In the lab, LaScO3 (Pnma) shows a volume of 13.31 Å³/atom (diffraction). With rev-vdW-DF2, we obtain for lanthanum scandate (space group P-6m2) an atomic volume of 18.6 Å3/atom.
Calculations on RbKCl2 (space group R-3m) with PBE+D3(BJ) yield a calculated smallest direct gap of 5.158 eV.
Calculations on Cs3(B12H12)Br (space group R-3m) with DFT (r2SCAN) yield a crystallographic density D_x of 2.74 g/cm³, an energy relative to the most stable decomposition products of -7 meV atom⁻¹ and a cohesive energy of 4.32 eV/atom.
With r2SCAN+rVV10, we obtain for AgScS2 (space group P-3m1) a lowest optic-mode frequency ω_opt,min of 48 cm-1, an ω_max(Γ) with LO–TO splitting of 381 cm-1 and a frequency of Ag vibrating in phase with its periodic images of 66 cm-1.